monoclinic ordered Ga₀.₂₅Al₀.₇₅P₀.₇₅As₀.₂₅ [#6]; MACE-MPA-0 (machine-learned potential); formation energy per atom: -0.54 eV per atom
ZrCoZn [Imma]; PBEsol; lowest zone-center optical phonon frequency (negative if imaginary): 32.07 cm-1
trigonal ordered Hf₀.₂₅Zr₀.₂₅Ti₀.₅S₂ [#156]; LDA; formation energy per atom: -1.55 eV per atom
cubic P₄Th₃ [#220]; r2SCAN; average volume per atom: 23.3 Å3/atom [experiment: volume 22.85 Å³/atom (diffraction)]